RuOsSi2 in P4/mmm by LDA => atomic volume 12 Å³ per atom
Mn2 Na3 P3 Zn1 in P3m1 by r²SCAN+rVV10 => atomic volume 20 Å³ per atom
Ga1 N3 Sc1 Y1 in P3m1 by PBEsol => atomic volume 12 Å³ per atom
arsenic pentafluoride (AsF5) in I4/m by r²SCAN+rVV10 => atomic volume 12 Å³ per atom [measured: AsF5 (P63/mmc): volume = 15.42 Å³/atom (diffraction)]
Ag1 Cu1 In3 in P3m1 by SevenNet-l3i5 (machine-learned potential) => atomic volume 22 Å³ per atom
lithium indium oxide (LiInO2) in I41/amd, (001) biaxial strain, ε = -1% by PET-OMAD-S (machine-learned potential) => atomic volume 11 Å³ per atom
Br6 Cu1 Na2 Sb1 in R3 by r²SCAN+rVV10 => atomic volume 29 Å³ per atom
Al1 B2 P3 in Cmcm by rev-vdW-DF2 => atomic volume 17 Å³ per atom
LiLuPtIn in F-43m by r2SCAN => atomic volume 18 Å³ per atom
O6 Si1 Sn2 in P42/mnm by PBE => atomic volume 11 Å³ per atom
Cs1 H1 Se2 V2 in P4/mmm by r²SCAN+rVV10 => atomic volume 21 Å³ per atom
Ta6AuAl in Pm-3 by r2SCAN => atomic volume 18 Å³ per atom
β-lead dioxide in P42/mnm by r2SCAN => atomic volume 14 Å³ per atom [measured: volume = 13.88 Å³/atom (diffraction)]
As4 Ga3 Li1 Mg1 in P-43m by HSE06+D3 => atomic volume 21 Å³ per atom
ZnCdTe2 in P-4m2 by LDA => atomic volume 30 Å³ per atom
Pt2 Sb2 Sr1 Y1 in P-3m1 by PBEsol => atomic volume 24 Å³ per atom
zinc-blende ZnS in F-43m by r²SCAN+rVV10 => atomic volume 19 Å³ per atom [measured: volume = 19.78 Å³/atom (diffraction)]
Eu1 Mo1 N2 in R-3m by PBE => atomic volume 12 Å³ per atom
vacancy-ordered double perovskite cesium hafnium iodide by r2SCAN => atomic volume 46 Å³ per atom [measured: volume = 43.46 Å³/atom (diffraction)]
CaCdPt5Zn5 in P3m1 by MACE-MPA-0 (machine-learned potential) => atomic volume 18 Å³ per atom
rock-salt strontium selenide in Fm-3m, external pressure of 2 GPa by PBE => atomic volume 30 Å³ per atom [measured: SrSe (Fm-3m) at ambient pressure: volume = 30.23 Å³/atom (diffraction)]
rock-salt lutetium monosulfide, (001) biaxial strain, ε = -0.75% by PBEsol => atomic volume 18 Å³ per atom [measured: unstrained LuS (Fm-3m): volume = 19.12 Å³/atom (diffraction)]
hafnium nitride (HfN) in R-3m by r2SCAN => atomic volume 12 Å³ per atom [measured: HfN (Fm-3m): volume = 11.53 Å³/atom (diffraction)]
Al1 As2 B1 in R3m, external pressure of 10 GPa by PBE+D3(BJ) => atomic volume 17 Å³ per atom